DFT results

- BiHgSr (space group #187): r²SCAN magnetic moment 0.00 μB/atom
- Tl4CsCl5 (space group #166): r²SCAN magnetic moment 0.00 μB/atom
- B2H5Cl (space group #11): HSE theoretical band gap 6.34 eV
- Hf2SnPbO6 (space group #123): GGA-PBEsol volume 13.8 Å³/atom
- BaPbVI6 (space group R3): GGA-PBE density 4.52 g/cm³, energy above competing phases 38 meV/atom, cohesive energy 2.97 eV/atom
- TlLaO2 (space group R-3m): DD-r2SCANH with spin-orbit coupling theoretical band gap 3.10 eV
- LiMg3In2 (space group P-62m): r²SCAN formation energy -0.14 eV/atom
- LaMgBeH7 (space group P212121): r²SCAN density 3.28 g/cm³, energy above competing phases 40 meV/atom, cohesive energy 2.92 eV/atom
- CrCoCs2S4 (space group #12): r2SCAN+rVV10 theoretical least direct gap 0.66 eV
- scandium nickel borocarbide (space group #139): r²SCAN density 5.43 g/cm³, energy above competing phases -13 meV/atom, cohesive energy 6.09 eV/atom, states at Fermi level 0.54 per eV per atom
- zinc-blende boron phosphide, uniaxial strain ε = +2.4% along [001]: GW (G₀W₀@PBE) theoretical smallest direct gap 4.168 eV [experimental value: BP (F-43m): smallest direct gap = 4.25 eV (film, photo- and electroreflectance)]
- NaBi3O4I2 (space group Cmcm): GGA-PBE density 7.21 g/cm³, energy above competing phases -33 meV/atom, cohesive energy 3.56 eV/atom